Compound	Symmetry	System	Theory	Remark	Result	measured
monoclinic Cs2Y2W3O13	C2/c	-	DFT-r2SCAN	-	electronic dielectric constant 2.78; frequency of the lowest Γ-point optical mode 10 cm-1; maximum zone-center phonon frequency with LO-TO splitting 979 cm-1	-
hexagonal Al3BC3	P6_3/mmc	temperature: 1600	PET-MAD, by heating in classical dynamics	-	temperature of the first symmetry change of the time-averaged structure in molecular dynamics with a universal interatomic potential 450 K	-
lithium niobate-type MgTiO3	-	-	DFT-HSE06	-	formation energy per atom -3.1 eV/atom	MgTiO3 (R-3): formation enthalpy -1570 kJ/mol (298 K, Kubaschewski's thermochemical tables)
orthorhombic TlInSiS4	I222	-	r2SCAN+rVV10	-	pressure coefficient of the mean refractive index 65.27 10⁻³ per GPa; maximum stress-optic coefficient 32.5 per TPa; largest longitudinal-mode acousto-optic figure of merit 148.71 10⁻¹⁵ s³/kg; largest Brillouin scattering figure of merit n⁷p²/ρv 2072.8 10⁻⁹ m² s/kg	-
trigonal SrCd2P2	P-3m1	-	DFT-HSE06	-	calculated Eg 1.5 eV	band gap 1.29 eV (a direct gap, at 298 K, by photoluminescence, on a powder)
tetragonal TlAuS2	I-42d	-	DFT-r2SCAN	-	formation energy per atom -0.1 eV/atom	-
Co3Fe6Ge3O16	Cm	-	r2SCAN+U	-	largest local moment 3.94 Bohr magnetons; volume magnetization μ0M 0.00 T; energy of the lowest non-ferromagnetic order relative to the ferromagnetic state -30.4 meV per magnetic atom	-
tetragonal ZrHgGeTe	P4/nmm	-	DFT-r2SCAN	-	crystallographic density Dx 8.02 g/cm^3; decomposition energy ΔEd (compound minus competing phases) 12 meV/atom; cohesive energy 3.73 eV/atom; DOS at EF 0.19 per eV per atom	-
monoclinic BeSO4	Cc	-	DFT-HSE06	-	calculated Eg^dir 8.89 eV; crystallographic density Dx 2.39 g/cm^3	BeSO4 (tetragonal, I-4): density 2.5 g/cm³ (298 K)
tetragonal K3AgI4	P-42_1c	-	DFT-HSE06	-	calculated Eg 4.2 eV	-
shandite Co3InSnS2	-	-	DFT-r2SCAN	-	mean atomic volume 15 Å³ per atom	-
hexagonal KNaTe	P6_3/mmc	-	DFT-r2SCAN	-	crystallographic density Dx 3.12 g/cm^3; decomposition energy ΔEd (compound minus competing phases) 44 meV/atom; cohesive energy 2.57 eV/atom	-
double perovskite Ba2YSbO6	-	-	DFT-r2SCAN	-	mean atomic volume 15 Å³ per atom	-
orthorhombic ScCl2F	Immm	-	r2SCAN+rVV10	-	formation energy per atom -3.1 eV/atom	-
BiAsO3	Cc	-	r2SCAN+rVV10	-	calculated Eg^dir 3.42 eV	-
2H-MoS2	P63/mmc	-	DFT-HSE06	-	calculated Eg 1.5 eV	-
triclinic NaC4N3	P-1	-	DFT-r2SCAN	-	mean atomic volume 15 Å³ per atom	-
Mn2Fe2Co5Sn	R-3m	-	DFT-PBE	-	mean atomic volume 12 Å³ per atom	-
triclinic Tl4Sn3Se5	P1	-	r2SCAN, on the structure from r2SCAN+rVV10, of the electrons alone, at long wavelengths	-	n (r²SCAN) 3.457; optical birefringence from the r2SCAN functional 0.210	-
cubic KLiMgSi	F-43m	-	DFT-r2SCAN	-	formation energy per atom 0.1 eV/atom	-
B1 ZrC	-	+3% uniaxial deformation along [110]	MACE-MPA-0 (machine-learned potential)	-	mean atomic volume 13 Å³ per atom	unstrained ZrC (Fm-3m): volume 12.98 Å³/atom (298 K, diffraction)
TlIn3I2Br2	Pmm2	-	r2SCAN+rVV10	-	calculated Eg 1.4 eV	-
Cs2O	Pnma	-	DFT (LDA)	doubtful: it includes the strain energy of another functional's geometry	formation energy per atom -1.2 eV/atom	Cs2O (R-3m): formation enthalpy -345.9 kJ/mol, or -1.195 eV/atom (298 K, thermochemical tables)
rhombohedral Pb4Bi	R-3m	-	r2SCAN+rVV10	-	net spin moment 0.0 μ_B/atom	-